First-principles data

r2SCAN predicts that rhombohedral MoMg3O6 (R-3, No. 148) (at 300 K) has a frequency at 50% cumulative lattice thermal conductivity for 100 nm grains of 83 cm⁻¹ and a frequency at 90% cumulative lattice thermal conductivity for 100 nm grains of 305 cm⁻¹.
optPBE-vdW predicts that orthorhombic MoVTi2N2 (Imm2, No. 44) has a volume of 12.1 Å^3/atom.
r2SCAN gives monoclinic Ir2Mg3Y4 (P2/m, No. 10) a volume-specific absorption cross-section σ_abs/V of a small sphere in H₂O (400–700 nm) of 23 μm²/μm³ and a volume-specific absorption cross-section σ_abs/V of a small sphere in H₂O (700–1350 nm) of 6.4 μm²/μm³.
HSE06 predicts that a N antisite on the B site complexed with Al substituting for B (N_B–Al_B) in h-BN (P63/mmc, No. 194) (remark: N_B(+2) may not be converged) has a binding energy Eb for p-type limit, EF = Ev (positive means attraction) of 0.94 eV.
When NiI2 (R-3m) is measured, the formation enthalpy is -22.4 kcal/mol (298 K). PBE predicts that CdCl2-type NiI2 has an E_form of -0.13 eV/atom.
BEEF-vdW gives tetragonal Sn4Pt3La2Mg (P-4m2, No. 115) an electronic DOS in a window of about ±0.4 eV centered on the Fermi energy of 0.430 states/eV per atom.
When Ar (Fm-3m) is measured, the band gap is 14.2 eV (exciton series limit in absorption and reflection). GW (G0W0 from LDA) predicts that bcc Ar (Im-3m) has a theoretical Eg of 13.52 eV.
r2SCAN gives tetragonal ZnZr4P (P4/mcc, No. 124) (remark: metallic, and in good metals electrons carry most of the heat) a Pugh's ductility index (B/G) of 1.88, a vl of 5.60 km/s, a vt of 3.12 km/s, an average sound velocity of 3.48 km/s, a ΘD of 386 K and a minimum lattice thermal conductivity of 0.92 W/(m K).
r2SCAN gives 119Sn Mössbauer spectroscopy of orthorhombic Sn6CuSr2 (Amm2, No. 38) a mean isomer shift δ with respect to CaSnO3 or SnO2 of 2.19 mm/s.
r2SCAN+U gives rhombohedral Co3CeNa2F12 (R-3m, No. 166) a ΔE_hull of 176 meV/atom and a crystallographic density Dx of 3.43 g/cc.
r2SCAN + SOC gives mobile holes (h⁺) in hexagonal AlI3O9 (P63, No. 173) (remark: The holes are so heavy that they may hop rather than move in bands, which the calculation assumes) a thermopower at 600 K for a doping level of 1e+18 cm⁻³ of 805 uV/K, a thermopower at 600 K for a doping level of 1e+19 cm⁻³ of 606 uV/K, a thermopower at 600 K for a doping level of 1e+20 cm⁻³ of 408 uV/K and a thermopower at 600 K for a doping level of 1e+21 cm⁻³ of 207 uV/K.
r2SCAN predicts that hole self-trapping in triclinic TiHfO4 (P-1, No. 2) has a self-trapping energy EST of 0.48 eV, an energy level above the valence band maximum of 1.63 eV, a lattice distortion energy of 1.15 eV and a barrier height for site-to-site hopping of 0.34 eV.
r2SCAN gives PuNi3-type GdFe3 (R-3m) (remark: metallic, and in good metals electrons carry most of the heat) a Pugh's ductility index (B/G) of 1.98, a vl of 4.52 km/s, a vt of 2.48 km/s, an average sound velocity of 2.77 km/s, a ΘD of 327 K and a minimum lattice thermal conductivity of 0.83 W/(m K).
HSE06 + SOC gives Sb2OSeS (C2/m) an undoped thermopower at 900 K with ∇T along the direction of best electrical conduction of -782 uV/K, a thermoelectric power of the undoped crystal along its second-best conducting axis at 900 K of 149 uV/K and a thermopower S at 900 K (undoped, direction of third-highest electrical conductivity) of 900 uV/K.
r2SCAN+U predicts that triclinic CoBiF6 (P-1, No. 2) has a ΔE_hull of 51 meV/atom, a crystallographic density Dx of 5.41 g/cc and an E_form (SOC) of -2.252 eV/atom.
MS2 gives SrLuZn2Si2 (P-3m1) (on the lattice of SrLaZn2Si2) an electronic DOS in a window of about ±0.2 eV centered on the Fermi energy of 0.455 states/eV per atom.
r2SCAN predicts that tetragonal In2Ca5As (I4/mcm, No. 140) has an indium electric field gradient (Vzz) of -15.4 ×10²¹ V/m², an EFG asymmetry parameter η at the In site of 0.28, a magnitude of the In quadrupole coupling constant of 287 MHz, a highest nuclear quadrupole resonance frequency of indium of 47.5 MHz, an arsenic electric field gradient (Vzz) of 1.44 ×10²¹ V/m² and an EFG asymmetry parameter η at the As site of 0.00.
r2SCAN+rVV10 with HSE06 band edges gives a S vacancy (V_S) in rhombohedral InCdAsS (R3m, No. 160) an E_ZPL (hole capture, initial charge +1) of 0.54 eV, a Franck–Condon shift for hole capture at charge +1 of 0.76 eV, a mean phonon energy Eph for capture of a hole by the +1 charge state of 10 meV, a lower bound on the Huang–Rhys factor S for hole capture in charge state +1 of 73.9 and a classical barrier height Eb for nonradiative h⁺ capture at q = +1 of 0.02 eV.
r2SCAN+U gives AcCrTeO6 (P312) a volume of 14.0 Å^3/atom.
r2SCAN+rVV10 with HSE06 band edges gives an orthorhombic Si2N2O(110)/monoclinic Bi2O3(010) stack a valence band step from the substrate to the film of -1.00 eV.
r2SCAN predicts that Hf2CoCu (P21/m) has a stiffness coefficient c46 of -4.3 GPa.
r2SCAN + SOC gives rhombohedral SnZnAsP (R3m, No. 160) a valence-band spin splitting of 0.00 meV, a spin splitting of the conduction band of 19 meV and a conduction-band spin-splitting coefficient α of 1.2 eV Å.
r2SCAN gives orthorhombic Sn4Mg4Ca3 (Immm, No. 71) a ρλ figure of merit along the worst transport axis of 240 ×10⁻¹⁶ Ω m².
PET-OMat-S+D3(BJ) (machine-learned potential) predicts that Sn2PtS6 (C2/m) has an arithmetic mean of the Voigt and Reuss shear moduli of 28.17 GPa, a modulus of elasticity (Hill average) of 69.19 GPa and a polycrystalline Poisson's ratio ν (Hill average) of 0.228.
r2SCAN gives tetragonal AlFe2B2 (I41/amd, No. 141) a crystallographic density Dx of 5.88 g/cc, a decomposition energy (negative if stable) of 9 meV/atom, an atomization energy per atom of 5.37 eV/atom and a DOS at EF of 0.16 per eV per atom.
r2SCAN+rVV10 shifted to the HSE06 gap predicts that monoclinic Bi3AgTe5 (C2/m, No. 12) has a refractive index n along [010] at λ = 589 nm of 5.51, a principal refractive index at 589 nm (axis inclined 33° to c) of 5.25 and a refractive index at 589 nm for light polarized at 28° to a of 5.84.
r2SCAN+rVV10 gives orthorhombic AlBa3As3 (Cmce, No. 64) (at 600 K) a median MFP of heat-carrying phonons of 15 nm, a thermal-conductivity-weighted median phonon group velocity of 1.8 km/s and a thermal-conductivity-weighted median phonon lifetime of 7.0 ps.
PET-OMat-S (machine-learned potential) gives tetragonal Ni2Pd2Pt4Fe11Mn (I4mm, No. 107) a volume of 13.0 Å^3/atom.
r2SCAN gives AgC3O4N (Pbca) an energy separation between the two highest valence bands of 0.00 eV.
r2SCAN gives Au5Ga3 (P4/mmm) a volume of 17.3 Å^3/atom.
r2SCAN predicts that Li3PaPu2S6 (C2/m) has a shortest Li–S bond length of 2.72 Å, a shortest Pa–S bond length of 2.74 Å and a shortest Pu–S bond length of 2.81 Å.
r2SCAN + SOC gives electrons in BaAl4O7 (C2/c) a thermopower at room temperature for a doping level of 1e+18 cm⁻³ of -386 uV/K, a thermopower at room temperature for a doping level of 1e+19 cm⁻³ of -197 uV/K and a thermopower at room temperature for a doping level of 1e+20 cm⁻³ of -60 uV/K.